DFT results

According to r²SCAN shifted to the HSE06 gap, TaAm2AlO6 (I4/m, no. 87) has a refractive index for 589 nm light polarised normal to the c axis of 3.02 and a refractive index at 589 nm for light polarized along c of 3.23.

According to r2SCAN, HfTaNb2 (P4/mmm) has a position of the reflectivity dip of 510 nm and a reflectance at the dip of 42 %.

According to r2SCAN, ZnPt3Ni2 (100) (P4/mmm, no. 123) (half a layer of Pt termination above Ni2Zn) has a surface energy γ of 1.99 J/m2.

According to r²SCAN+U, BiFeO3 (bismuth ferrite) (C2/c, no. 15) has an average Bader volume of Bi of 17.8 Å3, an average Bader volume of Fe of 7.6 Å3 and an average Bader volume of O of 12.2 Å3.

According to r2SCAN, NaZnP (P4/nmm) has a shear modulus of 30 GPa and a Young's modulus of 75 GPa.

According to SevenNet-0 (machine-learned potential), Sn7Ni2La3 (Cmmm, no. 65) (ε_[010] = -0.8%, uniaxial) has a strain energy of 0.283 meV per atom and an axial stress under uniaxial loading (tensile positive) of -0.441 GPa.

At the r²SCAN+U level, Ta2FeMg2O8 (C2/c, no. 15) shows an onset of opposite-spin states below the top of the valence band of 1.21 eV and a CBM offset between the two spin channels of 0.27 eV.

According to r2SCAN, MgPt2Zn3 (P6/mmm) has a real part of the relative permittivity at 633 nm of -9.5 and an Im(ε) at 633 nm of 14.

According to RPA@r²SCAN, IrGaV6 (Pm-3, no. 200) has a formation enthalpy of -0.36 eV atom⁻¹.

At the HSE06 level, PbIrCsH6 (P3m1, no. 156) shows a computed min. direct gap of 3.14 eV, a computed Eg^SOC of 2.74 eV and a computed smallest same-k valence-to-conduction gap with SOC of 2.97 eV.

According to PBEsol+DMFT, Ge5MoRh4 (P4/mmm, no. 123) has a long-time d-shell moment in the paramagnet (maximum over sites) of 0.133 μB, a largest instantaneous d-shell magnetic moment of 1.752 μB and a quasiparticle mass enhancement 1/Z of 1.102.

At the r2SCAN level, Bi13O20 (I23, no. 197) shows a cell volume per atom of 16.7 Å^3/atom. In the lab, it shows a volume of 16.32 Å³/atom (diffraction).

According to r2SCAN, PtMnCuO6 (P-31c, no. 163) has an on-site magnetic moment m_Cu of 0.91 μB.

At the r2SCAN level, a substitutionally disordered alloy of Zr0.25Sc0.75Ir3B4 (P63/m, no. 176) shows a mixing enthalpy of -3.5 meV per atom, a regular-solution interaction parameter of -0.149 eV per shared site, a ρ of 12.99 g cm⁻³ and a deviation from Vegard's law, (V − V_Vegard)/V_Vegard of 0.0 %.

According to r2SCAN, Al3IrLa2 (P63/mmc, no. 194) has an interband ε2 at 3 eV of 16 and an interband ε2 at 5 eV of 8.4.

According to r²SCAN+rVV10, InBi2S4Cl (10-1) (C2/m, no. 12) (S termination above S and Bi, from the bulk band edges) has a CBM depth below vacuum of 4.90 eV.